zinc blende GaSb (biaxial ε_∥ = -1%, (001) plane) was studied in GGA-PBEsol, where its volume equals 28.2 Å³ per atom. Within r2SCAN meta-GGA, KWSe2 [No. 2] is found to have a volume of 22.4 Å³ per atom. Within r²SCAN+rVV10, ZrCu2Zn [No. 225] is found to have a volume of 14.4 Å³ per atom. In experiments on ZrCu2Zn (Fm-3m), the volume is 14.75 Å³/atom (diffraction). Within GGA-PBE, pyrite-type RuS2 [Pa-3] is found to have a volume of 15.0 Å³ per atom. In the lab, RuS2 (Pa-3) shows a volume of 14.72 Å³/atom (diffraction). Within r2SCAN meta-GGA, Na2LiAl(BO3)2 [No. 164] is found to have a volume of 9.5 Å³ per atom. SrAgCl [No. 129] was studied in vdW-DF3-opt2, where its volume equals 25.1 Å³ per atom. BeTe [No. 216] (pressurized to 1.5 GPa) was studied in GGA-PBEsol, where its volume equals 21.6 Å³ per atom. Within r2SCAN meta-GGA, CuSiAsS [No. 160] is found to have a volume of 19.0 Å³ per atom. Rb2ZnPdF6 [No. 87] was studied in r²SCAN+rVV10, where its volume equals 15.4 Å³ per atom. Within revPBE+D3(BJ), sinoite (Si2N2O) (biaxial ε_∥ = -0.5%, (001) plane) is found to have a volume of 11.4 Å³ per atom. Measurements on unstrained Si2N2O (Cmc21) find a volume of 11.82 Å³/atom (diffraction). Within DFT-LDA, chalcopyrite CdGeP2 [I-42d] is found to have a volume of 21.6 Å³ per atom. In experiments on CdGeP2 (I-42d), the volume is 22.15 Å³/atom (diffraction). KCaRu4As4 [P4/mmm] was studied in r2SCAN meta-GGA, where its volume equals 19.9 Å³ per atom.